## CH3CoNa3O7P2(110) surface in No. 11, HO (out of NaHO2) termination above Co, from the bulk band edges
r2SCAN+rVV10 results
conduction band minimum below the vacuum level: 1.6 eV

## HfPt2Ag intermetallic in No. 139
PBEsol results
calculated energy band gap: 0.0 eV

## Ba5Mg4Ga4 intermetallic in No. 87
r²SCAN results
μ_0M_s: 0.036 T
Fermi-level spin polarization: -30 %

## C13H8Cu2N3O4 in Cc
r2SCAN+rVV10 results
second-order elastic constant C44: 26.5 GPa
second-order elastic constant C55: 9.9 GPa
second-order elastic constant C66: 10.3 GPa
second-order elastic constant C15: 7.4 GPa
second-order elastic constant C25: 17.5 GPa
second-order elastic constant C35: 11.8 GPa

## GeSi, diffusion of interstitial Sn, ordered zinc-blende, q = +2
r²SCAN results
remark: In r2SCAN, at the highest saddle, a mostly empty level lies below the host's valence edge, so the defect may not quite hold this charge there; At the highest saddle the closed shell isn't the lowest electronic state
energy barrier for migration in three dimensions: 1.63 eV

## CoIrSi in Pnma
r²SCAN results
maximum on-site magnetic moment: 1.01 μB
μ_0M_s: 0.00 T
magnitude of the spin polarization at the Fermi level: 0.00 %
energy gain of the FM state over the most stable alternative spin configuration: -10 meV per magnetic atom

## SrMg4Ag2 intermetallic in No. 136, (001) surface, thickness t = 4.6 Å
SCAN+rVV10 results
remark: doubtful
work function: 3.5 eV

## C13H14Cl2CoN2 in No. 11
r2SCAN+rVV10 results
closest H–C contact distance: 1.08 angstrom
closest N–C contact distance: 1.34 angstrom
NN C–C separation: 1.38 angstrom
closest N–Co contact distance: 2.01 angstrom
closest Co–Cl contact distance: 2.24 angstrom

## lithium samarium germanide (Li4Sm3Ge4) in No. 71
r²SCAN results
remark: without LO-TO splitting
ω_max(Γ): 458 cm-1

## perovskite CrGdO3
r2SCAN+U+rVV10 results
density ρ: 7.70 g/cm³
energy above the lowest-energy combination of other phases: -94 meV per atom
expt.: density = 7.662 g/cm³ (perovskite, from unit-cell volume)

## indium gallium aluminum selenide (InGa2AlSe6) in No. 15
r2SCAN+rVV10 results
me*: 0.13 mₑ

## terbium aluminum chloride (TbAl3Cl12) in No. 151, Cl monovacancy (V_Cl), Wyckoff position 6c at (0.01, 0.18, 0.51), growth conditions giving the defect its lowest formation energy
r2SCAN+rVV10 with HSE06 band edges results
defect formation energy ΔHD,q (q = +1, EF = EV): -1.86 eV
defect formation energy ΔHD,q (q = 0, EF = EV): 1.73 eV
defect formation energy ΔHD,q (q = -1, EF = EV): 5.55 eV

## C12H11N5O2S in No. 2
r2SCAN+rVV10 results
distance to the convex hull: 298 meV per atom
cohesive energy: 4.92 eV per atom
density ρ: 1.53 g/cm³

## lanthanum niobium sulfide (LaNbS4) in No. 2
r2SCAN+rVV10 results
maximum on-site magnetic moment: 0.28 μB
μ_0M_s: 0.00 T
magnitude of the spin polarization at the Fermi level: 14 %
energy gain of the FM state over the most stable alternative spin configuration: -8 meV per magnetic atom

## calcium lead titanium oxide (CaPbTi2O6) in No. 38
PET-OMAD-S (machine-learned potential) results
remark: without LO-TO splitting
ω_max(Γ): 792 cm-1

## CoO5SbSr in No. 15
r2SCAN+U results
Δa/a (%) per 1% ΔV/V: 0.63
percent change in lattice parameter b per 1% change in volume: 0.16
percentage change in lattice constant c for a volume change of 1%: 0.42

## film of bcc V(100) on rocksaline MgMoN2(10-10), fit 4
r2SCAN+rVV10 results
smallest cross-interface atomic separation: 2.03 angstrom
interfacial dipole: 0.391 eV

## cesium carbide (CsC6) in No. 194
r²SCAN results
density ρ: 3.58 g/cm³
energy above the lowest-energy combination of other phases: 5 meV per atom
cohesive energy: 6.70 eV per atom
density of states at the Fermi level: 0.22 per eV per atom

## InAl3Se4 in P63mc
HSE06+D3(BJ) results
lowest zone-center optical phonon frequency (negative if imaginary): 14.77 cm-1

## orthorhombic TiSi(001) contact to hexagonal WS2(0001)
r2SCAN+rVV10 with HSE06 band edges results
remark: this method failed a lab check: a barrier's change between two metals on one substrate
ΦBn: 0.40 eV
ΦBp: 1.10 eV

## sodium gallium arsenide (NaGaAs) in No. 12
r2SCAN shifted to the HSE06 gap results
refractive index n for 589 nm light polarised at 16° to the c axis: 3.47
refractive index nb at 589 nm: 3.61
589 nm refractive index along an indicatrix axis inclined at 26° to a: 3.76

## BN in No. 216, pair made of B-site Si and N-site C (Si_B–C_N)
r²SCAN results
binding energy (> 0 is attractive) for (C_N-Si_B)^{•} from C_N^{×} + Si_B^{•}: 0.24 eV
binding energy (> 0 is attractive) for (C_N-Si_B)^{×} from C_N′ + Si_B^{•}: 1.01 eV

## lithium tantalum oxide (Li3TaO4) in No. 12, (001) plane strained biaxially by +2%, remaining dimensions unchanged
DSH results
calculated min. direct gap: 5.818 eV
expt.: unstrained Li3TaO4 (alloy, Fm-3m): smallest direct gap = 4.95 eV (diffuse reflectance)

## Na8Ga2O7 in P21/c, interstitial Na, in the growth that favours it most
r2SCAN with HSE06 band edges results
defect formation energy at mid-gap: -0.28 eV

## zirconium platinum gallium antimonide (Zr2Pt2GaSb) in No. 122
r²SCAN results
mean Zr Bader volume: 14.5 Å³
mean Pt Bader volume: 26.3 Å³
mean Ga Bader volume: 17.7 Å³
mean Sb Bader volume: 24.9 Å³

## CdCr2SnO6 in R3
r²SCAN results
remark: without LO-TO splitting
ω_max(Γ): 652 cm-1

## Fe5Ni4 in I4/mmm
r2SCAN + SOC results
μ_orb of Ni (spins ∥ c): 0.041 μB
orbital contribution to the Ni magnetic moment with spins oriented along the a axis: 0.050 μB

## tetragonal FeTe in P4/nmm
optB88-vdW results
volume: 23 A^3/atom
expt.: FeTe (P63/mmc): volume = 17.67 Å³/atom (diffraction)

## rubidium lithium gadolinium sulfide (Rb2Li4Gd4S9) in No. 12
r²SCAN results
mean Rb Bader volume: 27.6 Å³
mean Li Bader volume: 3.6 Å³
mean Gd Bader volume: 16.9 Å³
mean S Bader volume: 34.2 Å³

## SrSn3 intermetallic in No. 166
r²SCAN results
remark: metallic, and in good metals electrons carry most of the heat
K/G: 2.10
longitudinal speed of sound: 2.74 km s⁻¹
transverse speed of sound: 1.48 km s⁻¹
vm: 1.65 km s⁻¹
Debye temperature: 159 K
κL,min: 0.33 W m-1 K-1

## Sr2CoGa3 intermetallic in No. 194
r²SCAN results
principal component of the electric field gradient at the strontium site: 4.21 ×10²¹ V/m²
Sr quadrupolar asymmetry parameter ηQ: 0.01
Sr quadrupolar coupling constant CQ (absolute value): 31.1 MHz
maximum strontium nuclear quadrupole resonance (NQR) frequency: 5.18 MHz
principal component of the electric field gradient at the cobalt site: -3.46 ×10²¹ V/m²
Co quadrupolar asymmetry parameter ηQ: 0.11

## CoAl intermetallic in No. 156, (11-20) surface, thickness t = 6.7 Å
PBEsol results
surface energy: 1.9 J/m^2